We ran r2SCAN meta-GGA on CaAg2Sb2 (space group Cmcm) and found that its distance to the convex hull is 64 meV/atom, its cohesive energy per atom is 3.00 eV atom⁻¹, its total density of states (TDOS) at EF is 0.37 per eV per atom, its bare linear specific-heat coefficient γb is 4.35 mJ/(mol K²), its mass per unit volume is 6.82 g/cm3 and its formation energy per atom including spin-orbit coupling is -0.424 eV atom⁻¹.
We ran r2SCAN meta-GGA on Y6Al7 (space group R-3m) and found that its distance to the convex hull is 67 meV/atom, its cohesive energy per atom is 4.27 eV atom⁻¹, its total density of states (TDOS) at EF is 0.61 per eV per atom, its bare linear specific-heat coefficient γb is 18.7 mJ/(mol K²) and its mass per unit volume is 4.10 g/cm3.
We ran r2SCAN meta-GGA on Tl₂Ni₂US₄ (space group C2/m, #12) and found that its distance to the convex hull is 29 meV/atom, its cohesive energy per atom is 4.31 eV atom⁻¹, its total density of states (TDOS) at EF is 0.45 per eV per atom, its bare linear specific-heat coefficient γb is 9.54 mJ/(mol K²), its mass per unit volume is 7.45 g/cm3 and its formation energy per atom including spin-orbit coupling is -0.864 eV atom⁻¹.
When CuAuSn (space group I4/mmm, #139) is calculated with r2SCAN meta-GGA, the distance to the convex hull is 24 meV/atom, the cohesive energy per atom is 3.59 eV atom⁻¹, the total density of states (TDOS) at EF is 0.29 per eV per atom, the bare linear specific-heat coefficient γb is 2.07 mJ/(mol K²), the mass per unit volume is 11.62 g/cm3 and the formation energy per atom including spin-orbit coupling is -0.070 eV atom⁻¹.
We ran r2SCAN meta-GGA on ScMgB (space group P-3m1, #164) and found that its distance to the convex hull is 21 meV/atom, its cohesive energy per atom is 4.42 eV atom⁻¹, its total density of states (TDOS) at EF is 0.66 per eV per atom, its bare linear specific-heat coefficient γb is 4.65 mJ/(mol K²) and its mass per unit volume is 2.66 g/cm3.
When Hf₃GeO₈ (space group P-43m, #215) is calculated with r2SCAN meta-GGA, the lattice vibrational entropy at 50 K is 12 J/(mol K), the lattice vibrational entropy at 100 K is 50 J/(mol K), the lattice vibrational entropy at 200 K is 137 J/(mol K), the lattice vibrational entropy at 298 K is 215 J/(mol K), the lattice vibrational entropy at 600 K is 390 J/(mol K) and the lattice vibrational entropy at 1000 K is 534 J/(mol K).
We ran r2SCAN meta-GGA on Mg₄Rh₇P₆ (space group Im-3m, #229) and found that its distance to the convex hull is 0.0 meV/atom, its cohesive energy per atom is 4.68 eV atom⁻¹, its total density of states (TDOS) at EF is 0.26 per eV per atom, its bare linear specific-heat coefficient γb is 10.5 mJ/(mol K²) and its mass per unit volume is 6.89 g/cm3.
We ran r2SCAN meta-GGA on FeRu₄Ir₇ (space group P-1, #2) and found that its distance to the convex hull is 36 meV/atom, its cohesive energy per atom is 6.68 eV atom⁻¹, its total density of states (TDOS) at EF is 0.94 per eV per atom, its bare linear specific-heat coefficient γb is 26.6 mJ/(mol K²), its mass per unit volume is 18.07 g/cm3 and its formation energy per atom including spin-orbit coupling is -0.045 eV atom⁻¹.
When lanthanum tristannide (LaSn₃) (space group P6₃/mmc, #194) is calculated with r2SCAN meta-GGA, the distance to the convex hull is 51 meV/atom, the cohesive energy per atom is 3.94 eV atom⁻¹, the total density of states (TDOS) at EF is 0.54 per eV per atom, the bare linear specific-heat coefficient γb is 5.08 mJ/(mol K²), the mass per unit volume is 7.31 g/cm3 and the formation energy per atom including spin-orbit coupling is -0.510 eV atom⁻¹. Measurements on LaSn3 (Pm-3m) find a Sommerfeld coefficient of 11.68 mJ/(mol K²) and a formation enthalpy of -253.6 kJ/mol.
When LaPt₅Al₂ (space group Immm, #71) is calculated with r2SCAN meta-GGA, the distance to the convex hull is 89 meV/atom, the cohesive energy per atom is 5.96 eV atom⁻¹, the total density of states (TDOS) at EF is 0.45 per eV per atom, the bare linear specific-heat coefficient γb is 8.48 mJ/(mol K²), the mass per unit volume is 13.81 g/cm3 and the formation energy per atom including spin-orbit coupling is -0.982 eV atom⁻¹.
When CrMnCo₂ (space group P4/mmm, #123) is calculated with r2SCAN meta-GGA, the distance to the convex hull is 140 meV/atom, the cohesive energy per atom is 4.01 eV atom⁻¹, the total density of states (TDOS) at EF is 0.67 per eV per atom, the bare linear specific-heat coefficient γb is 6.32 mJ/(mol K²) and the mass per unit volume is 7.81 g/cm3.
When Ru₂In₃Pb (space group Pmmm, #47) is calculated with PBEsol+DMFT, the electronic specific heat coefficient Cel/T is 9.270 mJ/(mol K²).
When Y₃Pd₂Ag₂ (space group Cmmm, #65) is calculated with r2SCAN meta-GGA, the distance to the convex hull is 88 meV/atom, the cohesive energy per atom is 4.33 eV atom⁻¹, the total density of states (TDOS) at EF is 0.61 per eV per atom, the bare linear specific-heat coefficient γb is 10.15 mJ/(mol K²) and the mass per unit volume is 7.40 g/cm3.
When a (110)-oriented Ir₂CoPt surface (space group P4mm, #99) (5.7 Å film) is calculated with PBEsol+DMFT, the electronic specific heat coefficient Cel/T is 29.936 mJ/(mol K²).
We ran r²SCAN+rVV10, harmonic, at constant volume on SnGeS3 (space group P21/m) and found that its Cv (r2SCAN, harmonic, T = 298 K) is 113.0 J/(mol K).
We ran r2SCAN meta-GGA on BaAuSn₂ (space group Cmcm, #63) and found that its distance to the convex hull is 0.0 meV/atom, its cohesive energy per atom is 3.67 eV atom⁻¹, its total density of states (TDOS) at EF is 0.35 per eV per atom, its bare linear specific-heat coefficient γb is 3.24 mJ/(mol K²), its mass per unit volume is 8.07 g/cm3 and its formation energy per atom including spin-orbit coupling is -0.686 eV atom⁻¹.
When BaMg₅Ge₂ (space group Immm, #71) is calculated with r²SCAN, harmonic, the upper-to-lower edge frequency ratio of the lowest phonon band gap (r2SCAN, 1 if no gap) is 1.04, the r2SCAN ZPE is 31.0 meV/atom and the r²SCAN-calculated S_vib at 298 K is 268.8 J/(mol K).
When Mn₂TiSn (space group Fm-3m, #225) is calculated with r2SCAN meta-GGA, the distance to the convex hull is 0.0 meV/atom, the cohesive energy per atom is 3.83 eV atom⁻¹, the total density of states (TDOS) at EF is 0.64 per eV per atom, the bare linear specific-heat coefficient γb is 6.00 mJ/(mol K²), the mass per unit volume is 7.07 g/cm3 and the formation energy per atom including spin-orbit coupling is -0.227 eV atom⁻¹.
We ran r2SCAN meta-GGA on Hf2ZrC2 (space group R-3m) and found that its CV at 50 K is 20.5 J/(mol K), its CV at 100 K is 50.0 J/(mol K), its CV at 200 K is 81.5 J/(mol K), its CV at 298 K is 99.0 J/(mol K), its CV at 600 K is 117.0 J/(mol K) and its CV at 1000 K is 122.0 J/(mol K).
When amorphous (SnO₂)₀.₅₂(ZnO)₀.₃₂(WO₃)₀.₁₆ is calculated with r²SCAN+rVV10 (remark: a learned potential made the glass), the phonon entropy at 300 K is 2.55 k_B per atom and the zero-point energy (ZPE) is 67.7 meV/atom.
When Th₂Tl (space group I4/mcm, #140) is calculated with r2SCAN meta-GGA, the distance to the convex hull is 3 meV/atom, the cohesive energy per atom is 4.82 eV atom⁻¹, the total density of states (TDOS) at EF is 0.84 per eV per atom, the bare linear specific-heat coefficient γb is 5.91 mJ/(mol K²), the mass per unit volume is 11.84 g/cm3 and the formation energy per atom including spin-orbit coupling is -0.222 eV atom⁻¹.
We ran r2SCAN meta-GGA on SrAgAs (space group P6₃/mmc, #194) and found that its standard entropy at 298.15 K is 127.92 J/(mol K).
We ran r2SCAN meta-GGA on Sr2HfPd3Sb4 (space group P-4m2) and found that its distance to the convex hull is 68 meV/atom, its cohesive energy per atom is 4.06 eV atom⁻¹, its total density of states (TDOS) at EF is 0.40 per eV per atom, its bare linear specific-heat coefficient γb is 9.4 mJ/(mol K²), its mass per unit volume is 7.89 g/cm3 and its formation energy per atom including spin-orbit coupling is -0.816 eV atom⁻¹.
When TiFe2Al (space group P4/mmm) is calculated with PBEsol+DMFT, the electronic specific heat coefficient Cel/T is 16.260 mJ/(mol K²).